r2SCAN+rVV10 run on Ag4SbSe4 (C2/m) finished: modulus of elasticity in shear = 14.2 GPa, E-modulus = 35.1 GPa, Poisson's ratio σ = 0.24, theoretical density = 7.21 g/cm³, inverse volume compressibility = 18.0 GPa, universal elastic anisotropy (AU) = 5.0
r2SCAN+D3(BJ)-ATM run on trigonal Al2WO6 (P-31m), biaxially strained by -1.2% in the (0001) plane finished: ε(0) = 22.1
PBEsol+DMFT run on A15 V3Ge finished: computed Eg = 0.00 eV; vs measured: band gap = 0 eV (a metal, no gap)
DFT (r2SCAN) run on NaBa2NpO6 (Fm-3m) finished: energy above the ground-state hull = 0.0 meV atom⁻¹, cohesive energy Ec = 5.55 eV/atom, theoretical density = 6.69 g/cm³, formation energy with SOC = -2.943 eV/atom
hybrid DFT (HSE06) run on rhombohedral TaHfCN (R3m) finished: computed Eg = 0.00 eV
DFT (r2SCAN) run on orthorhombic Zr2RhIr (Cmcm) finished: DOS at EF with SOC = 0.38 per eV per atom, atomisation energy per atom including spin-orbit effects = 6.64 eV/atom
r2SCAN+rVV10 run on F-43m ZnS(110) on Pnma SrCO3(001), fit 2 finished: separation work = 0.445 J m⁻², shortest nearest-neighbor distance across the interface = 2.01 Å, interfacial dipole = 2.43 eV
hybrid DFT (HSE06) run on rhombohedral Pd3SbO8 (R-3m) finished: computed energy gap for one spin direction = 2.94 eV
r2SCAN+rVV10 with HSE06 band edges run on Au(111)/BaWO4(101) stack finished: Ec − EF at the interface = 3.76 eV
DFT (r2SCAN) run on Y4CoAl (C2/c) finished: closest Y–Co contact distance = 2.76 Å, closest Y–Al contact distance = 3.12 Å
r2SCAN+D3(BJ)-ATM run on monoclinic LiZnSO4F (C2/c) finished: electron effective mass = 0.53 m_0
DFT (r2SCAN) run on Au2GaAlO4 (P-6m2) finished: harmonic average of the effective mass of holes over crystal directions = 0.582 m_0
DFT (r2SCAN) run on triclinic CsTlCu2Br3Cl (P1), biaxially strained by +1.2% in the (001) plane finished: maximum first-shell bond length around chlorine = 2.125 Å, lattice strain perpendicular to the (001) planes = -1.487 %
DFT (r2SCAN) run on PdIn6 (P4/mmm) finished: imaginary part of the interband dielectric function at 0.5 eV = 153, imaginary part of the interband dielectric function at 0.75 eV = 110, imaginary part of the interband dielectric function at 1 eV = 66, imaginary part of the interband dielectric function at 1.25 eV = 44, imaginary part of the interband dielectric function at 1.5 eV = 31, imaginary part of the interband dielectric function at 2 eV = 15
DFT (r2SCAN) run on cubic Ac2Sn2O7 (Fd-3m) finished: energy above the ground-state hull = 0.0 meV atom⁻¹, cohesive energy Ec = 5.80 eV/atom, theoretical density = 8.18 g/cm³, formation energy with SOC = -2.755 eV/atom
DFT (r2SCAN) run on tetragonal HfTaMn2 (P4/mmm) finished: modulus of elasticity in shear = 87.7 GPa, E-modulus = 230 GPa, Poisson's ratio σ = 0.31, theoretical density = 13.1 g/cm³, inverse volume compressibility = 201 GPa, universal elastic anisotropy (AU) = 0.60
DFT (r2SCAN) run on Pd3Pt2Ag (P4/mmm) finished: magnetic moment = 0.20 μB/atom
r2SCAN+D4 run on orthorhombic InGa2AlAs4 (Amm2), -1% [100] uniaxial strain finished: average volume per atom = 23.8 A^3/atom
DFT (r2SCAN) run on Lu2Sn2O7 (Fd-3m) finished: energy separation between the two highest valence bands = 0.00 eV
DFT (r2SCAN) run on rhombohedral V3RuNi3Si5 (R3m) (remark: doubtful: it includes the strain energy of another functional's geometry) finished: E_f = -0.25 eV/atom
HSE12s run on K2NaNbO4 (I-4), (100) surface, 5.7 Å film finished: surface ionisation energy = 5.93 eV
DFT (r2SCAN) run on tetragonal La3Zn (P4/mmm) finished: ωp = 3.44 eV, square root of the mean-square Fermi velocity = 4.39 ×10⁵ m/s, ρ0λ product = 19.4 ×10⁻¹⁶ Ω m², ωp,min = 1.71 eV, ωp,max = 4.04 eV, ρλ product along the best axis = 14.2 ×10⁻¹⁶ Ω m²
DFT (r2SCAN) run on monoclinic PtIn2 (C2/m) finished: width of the hyperbolic frequency range = 0.00 eV, mean ε2 over 800–2500 nm (interband only, no Drude term) = 42
HSE06 + spin-orbit coupling run on tetragonal MgInGaSe4 (I-4), n-type conduction finished: thermoelectric power at 900 K and a carrier density of 1e+18 cm⁻³ = -440 uV/K, thermoelectric power at 900 K and a carrier density of 1e+19 cm⁻³ = -247 uV/K, thermoelectric power at 900 K and a carrier density of 1e+20 cm⁻³ = -94 uV/K
N12 run on CaYC4 (Cmmm) finished: lowest zone-center optical phonon frequency (negative if imaginary) = -145.5 cm-1
r2SCAN+rVV10 run on triclinic C4H6ClLiO6 (P-1) finished: C44 = 6.5 GPa, C55 = 6.5 GPa, C66 = 12.1 GPa, C14 = -0.6 GPa, C15 = -1.4 GPa, C16 = 1.2 GPa
DD-RSH-CAM with spin-orbit coupling run on orthorhombic RbLaIn4I8 (Pnnm) finished: computed smallest vertical gap relative to the band gap Eg, both from DD-RSH-CAM = 0.03 eV
r2SCAN with HSE06 band edges run on rhombohedral Y2(CN2)3 (R-3c), V_N center finished: E(2-/3-) - E_VBM = 5.07 eV, E_CBM - E(2-/3-) = 0.15 eV
r2SCAN+rVV10 run on monoclinic Sr4GeI4 (C2/m) finished: Vzz at the Ge nucleus = 1.74 ×10²¹ V/m², Ge-site field-gradient asymmetry parameter = 0.87, absolute value of the nuclear quadrupole coupling constant of germanium = 8.24 MHz, highest-frequency Ge NQR line = 1.28 MHz
DFT (r2SCAN) run on tetragonal LaPdSiN (P4/nmm) finished: reflectance (λ = 450 nm) = 25 %, reflectance (λ = 550 nm) = 29 %, reflectance (λ = 633 nm) = 28 %, reflectance (λ = 650 nm) = 28 %
DFT (r2SCAN) run on rhombohedral Ba2Pd6GaB (R-3m) finished: optical dielectric constant (real part, 633 nm) = 4.1, imaginary permittivity ε″ at 633 nm = 20
r2SCAN with HSE06 band edges run on Zn3GaAlSe6 (R3), Zn vacancy finished: number of unpaired electrons (q = +2) = 0.00, number of unpaired electrons (q = 0) = 0.00, number of unpaired electrons (q = -1) = 1, number of unpaired electrons (q = -2) = 0.00